DFT results

At the r²SCAN level, CaMnGe (space group P4/nmm) shows an atomic volume of 21.4 Å³ per atom. When it is measured, the volume is 21.53 Å³/atom (diffraction).
At the SevenNet-l3i5 (machine-learned potential) level, Be2CdZn2Se5 (space group R3m) shows a formation enthalpy of -0.68 eV per atom.